r²SCAN run on intermetallic ScAgIn (P63/mmc) finished: elastic shear modulus = 41.1 GPa, E = 106 GPa, Poisson ratio (ν) = 0.29, crystallographic density Dx = 7.16 g/cc, bulk modulus under hydrostatic loading = 79.4 GPa, universal anisotropy index A^U = 0.27
r²SCAN run on GaSrPO (P63mc), at 600 K finished: median mean free path Λ of thermal energy carriers = 16 nm, κ-weighted median phonon speed = 2.7 km/s, median lifetime of heat-carrying phonons = 6.3 ps
r²SCAN run on intermetallic Y2CoIrAl (Imm2) finished: imaginary part of the dielectric constant due to interband transitions at 3 eV = 13, imaginary part of the dielectric constant due to interband transitions at 5 eV = 6.7
PBEsol+DMFT run on AgMnO2 (C2/m), +1% biaxial strain in the (100) plane (remark: not the ground state) finished: computed VBM–CBM gap = 1.6 eV [expt.: unstrained AgMnO2 (C2/m): band gap = 1.43 eV (powder, indirect optical transition)]